Calculated properties

* CoNiPt$_6$ intermetallic [Fm-3m]: r²SCAN maximum local magnetic moment 2.30 Bohr magnetons, spontaneous magnetization 0.50 T, magnitude of the spin polarisation P at the Fermi energy 24 %, magnetic energy difference ΔE = E$_{other}$ − E$_{FM}$ (lowest-energy other order) 34 meV per magnetic atom
* ferroelectric perovskite CdO$_3$Ti [Pna2$_1$]: HSE calculated smallest direct band-gap energy E$_g$,dir 3.98 eV; vs lab value: CdO3Ti (Pnma): band gap 2.8 eV (powder, diffuse reflectance)
* Cs$_2$HfF$_6$ (cesium hafnium fluoride) [Amm2]: r²SCAN high-frequency dielectric constant 2.29, lowest zone-centre optical mode frequency -79 1/cm, max. Gamma-point phonon frequency (incl. LO/TO splitting) 564 1/cm
* AuAlBr$_4$ (gold aluminum bromide) [P-42c]: the Bethe-Salpeter equation (on r2SCAN's bands) lowest singlet exciton binding energy from the Bethe–Salpeter equation 0.805 eV, energy separation from S$_1$ to the first bright excitonic state 0.000 meV, total oscillator strength per unit volume of the lowest-energy bright exciton 1.12 per nm³, lowest bright exciton oscillator strength for optimally polarised light 3.4 per nm³, singlet–triplet energy gap ΔE$_{ST}$ 620.3 meV